* Na3AlSe3 in P21/c: r²SCAN+rVV10 shear elastic modulus 11.0 GPa, Young modulus 28.8 GPa, Poisson's ratio 0.31, ρ 3.19 g/cm³, bulk modulus 25.7 GPa, A^U 0.66
* Ti3ZnO in Cmcm: r2SCAN shear elastic modulus 98 GPa, Young modulus 243 GPa
* gadolinium pyrosilicate in P2_1/c, no. 14: r2SCAN shear elastic modulus 54 GPa, Young modulus 139 GPa
* baddeleyite titanium dioxide: r2SCAN shear elastic modulus 98.6 GPa, Young modulus 251 GPa, Poisson's ratio 0.28, ρ 4.57 g/cm³, bulk modulus 180 GPa, A^U 0.69 [expt.: density = 4.72 g/cm³ (akaogiite), bulk modulus = 290 GPa (powder, high-pressure X-ray diffraction); TiO2 (rutile, P42/mnm): shear modulus = 112.4 GPa (298 K, isotropic average), Young's modulus = 290 GPa, Poisson's ratio = 0.29]
* Sc2CuGa2 in C2/m: r2SCAN shear elastic modulus 57.3 GPa, Young modulus 143 GPa, Poisson's ratio 0.25, ρ 5.46 g/cm³, bulk modulus 94.5 GPa, A^U 0.06
* rhodium germanide in Pnma, no. 62: r2SCAN shear elastic modulus 64 GPa, Young modulus 170 GPa
* Co1 Fe1 Sb2 Ti2 in P-4m2, no. 115: r2SCAN shear elastic modulus 74.2 GPa, Young modulus 187 GPa, Poisson's ratio 0.26, ρ 7.28 g/cm³, bulk modulus 129 GPa, A^U 0.03
* C1 Ga2 Mn4 N1 in P-3m1, no. 164: r2SCAN shear elastic modulus 90.7 GPa, Young modulus 218 GPa, Poisson's ratio 0.20, ρ 6.80 g/cm³, bulk modulus 122 GPa, A^U 0.05